DFT results

Calculations on PaCo₃B₂ (P6/mmm) with GGA-PBE yield a formation energy from the elements of -0.55 eV per atom. With r2SCAN+U+rVV10, we obtain for MnC2O5 (Fd-3m) a largest atomic magnetic moment of 4.42 Bohr magnetons, a net magnetization of 0.86 T and an energy advantage of parallel spin alignment over the best alternative arrangement of 1 meV per magnetic atom. With r2SCAN+rVV10, we obtain for manganese diselenide (Pnnm) a ρ_calc of 5.39 g/cm³, a formation energy with respect to competing phases of 82 meV atom⁻¹ and a crystal binding energy relative to isolated atoms of 3.56 eV per atom. Calculations on FeBO3 (P-31c) with r²SCAN yield a volume of 9.0 Å^3/atom. As measured, FeBO3 (R-3c) has a volume of 8.95 Å³/atom (diffraction). With GGA-PBEsol, we obtain for beta-platinous iodide(001) surface (13.6 Å thick layer) a surface ionization potential of 5.78 eV. Calculations on CaGaSiH (P3m1) (+3% (0001) biaxial strain, out-of-plane dimension fixed) with MACE-MPA-0 (machine-learned potential) (remark: without LO-TO splitting) yield a highest-frequency Γ mode without LO–TO splitting of 1148 cm^-1. With GGA-PBEsol, we obtain for KI (Fm-3m) a calculated min. direct gap of 3.861 eV. In the lab, it shows a band gap of 6.2 eV (rocksalt). Calculations on CaCuSi (P63/mmc) with r²SCAN yield a ρ_calc of 3.63 g/cm³, a formation energy with respect to competing phases of 12 meV atom⁻¹, a crystal binding energy relative to isolated atoms of 3.97 eV per atom and a N(EF) of 0.62 per eV per atom. Calculations on ScAl(BO₃)₂ (R3̄) with r²SCAN yield a compression modulus of 200 GPa. Calculations on chalcopyrite LiGaTe2 (I-42d) (at 0.5 GPa) with HSE06@PBE yield a calculated min. direct gap of 2.587 eV. In experiments on LiGaTe2 (chalcopyrite, I-42d) at ambient pressure, the band gap is 2.31 eV. Calculations on zirconium(II) iodide (P1̄) with r2SCAN+D3 yield a formation energy from the elements of -1.01 eV per atom. As measured, ZrI2 (phase not stated) has a formation enthalpy of -259 kJ/mol (298 K). Calculations on Ba₂CdSe₃ (Pnma) with r2SCAN+rVV10 yield a ρ_calc of 5.56 g/cm³, a formation energy with respect to competing phases of -30 meV atom⁻¹ and a crystal binding energy relative to isolated atoms of 4.18 eV per atom. With r²SCAN, we obtain for ordered Cs₀.₂₅K₀.₇₅F (Pm3̄m) a calculated band-gap energy of 5.76 eV. Calculations on Ir₂ZnSi₂(0001) surface (P3̄m1) (11.0 Å thick layer) with rev-vdW-DF2 yield a near-Fermi-level density of states (DOS, window half-width ≈ 0.2 eV) of 0.305 states/eV per atom. With r²SCAN, we obtain for LuWO₄Cl (P1̄) a formation energy from the elements of -2.80 eV per atom. Calculations on half-Heusler LiMgBi with r²SCAN yield a ρ_calc of 5.13 g/cm³ and a crystal binding energy relative to isolated atoms of 2.40 eV per atom. Calculations on Y₂MnFeO₆ (P2₁/c) (transition: Néel) with r2SCAN+U fit to orders, Monte Carlo yield a Néel temperature from energy mapping of 160 K. With r²SCAN, we obtain for Rb₃ErO₃ (C2/m) a ρ_calc of 4.76 g/cm³. Calculations on YMn₇O₁₂ (Im3̄) with r2SCAN+U yield a largest atomic magnetic moment of 3.51 Bohr magnetons, a net magnetization of 1.59 T, an absolute DOS spin polarization at EF of 100 % and an energy advantage of parallel spin alignment over the best alternative arrangement of 56 meV per magnetic atom. With r2SCAN+rVV10, we obtain for bismuth copper selenium oxide (P4/nmm) a volume of 17.1 Å^3/atom. With r²SCAN, we obtain for Li₅Sr₂Ga₁₂ (R3̄m) a ρ_calc of 5.07 g/cm³, a formation energy with respect to competing phases of 85 meV atom⁻¹, a crystal binding energy relative to isolated atoms of 2.74 eV per atom and a N(EF) of 0.33 per eV per atom. Calculations on Rb3LuF6 (Fm-3m) with r²SCAN yield a volume of 21.3 Å^3/atom. Calculations on Li2HgCl4 (I-4) with HSEsol yield a calculated band-gap energy of 4.41 eV. Calculations on CdSi₂S₅ (C2) with HSEsol yield a formation energy from the elements of -0.66 eV per atom. With the filling of voids (a learned potential's choice of filling), we obtain for Ca2Bi (I4/mmm) (element: F) a fluorine uptake in atoms per formula unit of 1. With LAK, we obtain for Cr3Si-type Nb₃Sb (remark: doubtful) a near-Fermi-level density of states (DOS, window half-width ≈ 0.2 eV) of 0.408 states/eV per atom. With GGA-PBEsol, we obtain for YAlN2 (P3m1) a min. optical phonon freq. at Γ (imag. as negative) of 169.9 cm^-1, a mean clamped-ion dielectric constant of 6.256, a mean linear expansion coefficient α at 300 K of 4.818 ppm/°C, a linear thermal expansivity normal to the c-axis at 300 K of 7.667 ppm/°C, a c-axis coefficient of thermal expansion (CTE) at 300 K of -0.882 ppm/°C and a macroscopic Grüneisen parameter at 300 K of 0.913. With r²SCAN, we obtain for Bi substituting for Se in CdHgSeTe (R3m) (1 in 7) a calculated HOMO-LUMO gap of 0.000 eV. Calculations on GdHf₂TaB₆ (Pm) with r²SCAN yield a formation energy from the elements of -0.77 eV per atom. Calculations on the Li–O center in Ga₂₁In₁₅N₃₆ (layer thickness 8 nm) with VASP (PBE) yield a defect level above the VBM of 0.1761 eV, a log₁₀ of the SRH-limited carrier lifetime of -5.05 s and a log₁₀ η_int at 10 A/cm² of 1.90 %. With GGA-PBEsol, we obtain for Ba₂CuO₂I (R3̄m) a single-crystal elastic constant C33 of 66.75 GPa, a single-crystal elastic constant C44 of 13.75 GPa, a Poisson's ratio νH in the Hill approximation of 0.349, a polycrystalline longitudinal elastic wave velocity vl of 3.517 km s⁻¹, a vt (polycrystal) of 1.692 km s⁻¹ and a Debye temperature from elastic constants of 189.2 K. With r2SCAN+rVV10, we obtain for HfGeAs₂Te₆ (Cm) a volume of 30.1 Å^3/atom.